crystal, symmetry, case, experimental value, method, result
KUO3F, "I4mm, #107", -, -, HSE06 hybrid DFT, theoretical smallest direct gap 3.63 eV
trisodium orthoborate, "P2_1/m, #11", -, -, HSE06 hybrid DFT, theoretical smallest direct gap 4.20 eV
K2PdSb2, "Cmcm, #63", -, -, HSE06 hybrid DFT, theoretical smallest direct gap 1.44 eV
Cs2LiAlF6, "P-3m1, #164", -, -, HSE06 hybrid DFT, theoretical smallest direct gap 9.12 eV; density ρ 4.02 g/cm³; E_hull (compound itself excluded from the hull) -14 meV per atom
ordered Cd0.5Zn0.5Cl2, "I-4, #82", -, -, HSE06 hybrid DFT, theoretical smallest direct gap 5.02 eV
Cs2Nb3ReO12, Cm, no spin, -, r2SCAN meta-GGA, theoretical smallest direct gap 2.48 eV
GaAlSnSb2, "Pnma, #62", -, -, HSE06+D3, theoretical smallest direct gap 1.08 eV; density ρ 5.26 g/cm³; E_hull (compound itself excluded from the hull) 25 meV per atom
HfAs2O7, R-3, -, -, HSE06 hybrid DFT, theoretical smallest direct gap 6.42 eV; density ρ 4.20 g/cm³; E_hull (compound itself excluded from the hull) 23 meV per atom
TlInBr2, "Pmma, #51", -, -, HSE06 hybrid DFT, theoretical smallest direct gap 2.07 eV
Ba2SrTi3O9, "Cmm2, #35", -, -, r2SCAN meta-GGA, theoretical smallest direct gap 2.54 eV
Mg4NiS5, "R-3m, #166", -, -, HSE06 hybrid DFT, theoretical smallest direct gap 3.17 eV
Na3H3Se2S, "P3m1, #156", -, -, HSE06 hybrid DFT, theoretical smallest direct gap 3.76 eV
Th2SiN4, "Fddd, #70", -, -, HSE06 hybrid DFT, theoretical smallest direct gap 1.96 eV
NaP2N3F2, "P3, #143", -, -, HSE06 hybrid DFT, theoretical smallest direct gap 6.20 eV; density ρ 2.61 g/cm³; E_hull (compound itself excluded from the hull) 63 meV per atom
RbCuBr2Cl3, "C2/c, #15", -, -, r2SCAN+rVV10, theoretical smallest direct gap 0.87 eV
MnSe, Cm, -, MnSe (F-43m): band gap = 3.4 eV (film), HSE06 hybrid DFT, theoretical smallest direct gap 2.63 eV